Al7Cd16BiAg8S32 (I-42m, No. 121)
functional: r²SCANh
computed energy gap: 2.00 eV

tetragonal gadolinium molybdate
functional: HSE06
computed energy gap: 5.09 eV

IrSrCl6 (C2/m, No. 12)
functional: r²SCAN+rVV10
computed energy gap: 0.00 eV

Al3Ru4Ge (Im-3m, No. 229)
functional: HSE06
computed energy gap: 0.00 eV

magnesium germanium nitride (I-42d, No. 122)
functional: SG4
computed energy gap: 2.58 eV
lab value: MgGeN2 (Pna21): band gap 4.28 eV (film, optical transmittance)

C8H6O4 (P-1, No. 2), at a pressure of 2 GPa
functional: PBEsol0
computed energy gap: 4.19 eV

Pt0.25Pd0.75S (P42/m, No. 84), random substitutional alloy
functional: HSE06
computed energy gap: 0.96 eV

cubic scandium mononitride, under uniaxial strain of +1.5% in the [111] direction
functional: LDA
computed energy gap: 0.00 eV
lab value: unstrained ScN (Fm-3m): band gap 0.9 eV